Q: What does r2SCAN give for Fe5Co3 [#139]?
A: The bulk modulus B is 207 GPa.

When Mg2SnO4 (alloy, Fd-3m) is measured, the static permittivity is 7.6 (microwave cavity).
Task: estimate the PBEsol result for magnesium orthostannate [#164].
Answer: εs 13.6

Task: estimate the r2SCAN result for Y3ZrIr4 [#123] (remark: metallic, and in good metals electrons carry most of the heat).
Answer: K/G 3.05, longitudinal wave velocity 4.25 km s⁻¹, transverse wave speed cT 2.03 km s⁻¹, Debye sound velocity vD 2.28 km s⁻¹, Debye temp. 253 K and minimum lattice thermal conductivity κ_min 0.64 W m-1 K-1

Task: estimate the r2SCAN result for KSbP2S6 [P21].
Answer: E_form -0.58 eV atom⁻¹

Q: What does r2SCAN shifted to the HSE06 gap give for ZnSnSi4O10 [P4/ncc]?
A: The long-wavelength refractive index is 1.75, the high-frequency dielectric constant is 3.06, the index of refraction n for 589 nm light is 1.79, the long-wavelength refractive-index anisotropy is 0.059, the Δn(589 nm) is 0.057 and the V-number is 29.

Q: What does r2SCAN give for Y2Ga2Al [P4/mbm]?
A: The bulk modulus B is 79 GPa.

Task: estimate the PBEsol result for CsKInBi [#160] (under 2 GPa pressure).
Answer: average volume per atom 37.5 Å³ per atom

In the lab, unstrained Y2Ru2O7 (Fd-3m) shows an ordered moment of 1.36 μB (for Ru, roughly, by neutron scattering).
Q: What does PBEsol give for yttrium ruthenate [#227] ((001) biaxial strain, ε∥ = -3%, ε⊥ = 0)?
A: The near-Fermi-level density of states (DOS, window half-width ≈ 0.4 eV) is 0.653 states/eV per atom, the spin polarization around the Fermi energy is -12.14 % and the maximum spin magnetic moment on a single atom is 0.260 μB.